* ZnIn2S4 in R3m: HSE06+D3 calculated E_gap 1.24 eV; vs measured: ZnIn2S4 (hexagonal layered, P63mc): band gap 2.29 eV (powder, UV-Vis diffuse reflectance)
* Ti2Ta7O9 in P4/mmm: PBE calculated E_gap 0.00 eV
* SrCaCdO3 in C2/m: HSE06 calculated E_gap 3.63 eV
* GaAl2P2Sb in P3m1, +3% uniaxial strain along [0001]: PBEsol calculated E_gap 0.00 eV
* ScInS3 (010) surface in Cm, 7.6 Å film: HSE06 calculated E_gap 2.53 eV
* Li5ReO6 in C2/m: r2SCAN calculated E_gap 2.64 eV
* BiO(IO3) (bismuth oxyiodate) in Pca2_1: r2SCAN calculated E_gap 2.89 eV; vs measured: optical gap 3.2 eV (powder, indirect, hydrothermal 24 h, 30 nm crystallites, diffuse reflectance Tauc plot)
* La2CuO3F2 in Cccm: r2SCAN calculated E_gap 0.84 eV